orthorhombic VMo2Si in Ama2, orthorhombic by r²SCAN => energy of formation -0.46 eV/atom
triclinic IBrCl2 in P-1, triclinic by LDA => energy of formation -0.52 eV/atom
tetragonal Rb2CsTeH in P4/mmm, tetragonal by PBEsol => energy of formation -0.68 eV/atom
orthorhombic Tl3FeO6 in Cmc21, orthorhombic by r²SCAN => energy of formation -0.94 eV/atom
tetragonal Al3NiCu2 in P4mm, tetragonal by PET-OMat-S (machine-learned potential) => energy of formation -0.31 eV/atom
La4AgAl in P21/m by r²SCAN => energy of formation -0.23 eV/atom
tetragonal Pt2SeS in P-4m2, tetragonal by r²SCAN => energy of formation -0.45 eV/atom
tetragonal K2SnI6 in P4/mnc, tetragonal by PBEsol => energy of formation -1.05 eV/atom
triclinic C24H34O2S2 in P-1, triclinic by r²SCAN+rVV10 => energy of formation -0.16 eV/atom
rhombohedral CsNa2YCl6 in R3, rhombohedral by r²SCAN+D3(BJ)-ATM => energy of formation -2.41 eV/atom
tetragonal NiAsO4 in I41md, tetragonal by r²SCAN => energy of formation -1.18 eV/atom
tetragonal Fe5CoPt2 in I4/mmm, tetragonal by r²SCAN => energy of formation -0.19 eV/atom
monoclinic C7H5P in Pc, monoclinic by r²SCAN+D3(BJ)-ATM => energy of formation 0.20 eV/atom
orthorhombic Sr3Pd2P3 in Cmcm, orthorhombic by r²SCAN => energy of formation -1.12 eV/atom
Pb5S3Se2 in R-3m by LDA => energy of formation -0.60 eV/atom
Nb2SnC MAX phase in P63/mmc by PBE => energy of formation -0.45 eV/atom
tetragonal CaZnGa6 in P4/mmm, tetragonal by r²SCAN => energy of formation -0.26 eV/atom
Cr2Ga0.5Al0.5C in P63/mmc, hexagonal, chemically disordered alloy by r²SCAN => energy of formation -0.10 eV/atom
orthorhombic Cs3WPTe3 in Pnma, orthorhombic by r²SCAN+rVV10 => energy of formation -0.73 eV/atom
cubic ScZrRuFe in F-43m, cubic by MACE-MPA-0 (machine-learned potential) => energy of formation -0.39 eV/atom
monoclinic Fe3CoPd2 in P2/m, monoclinic by vdW-DF2 (remark: doubtful: it includes the strain energy of another functional's geometry) => energy of formation 0.10 eV/atom
orthorhombic TiCoPtCu in Pmmm, orthorhombic by r²SCAN => energy of formation -0.44 eV/atom
tetragonal Cs3PdH5 in P4/mbm, tetragonal by r²SCAN => energy of formation -0.33 eV/atom
L12 YPd3 by rVV10 => energy of formation -0.87 eV/atom; vs observed: formation enthalpy = -316 kJ/mol (by direct synthesis calorimetry)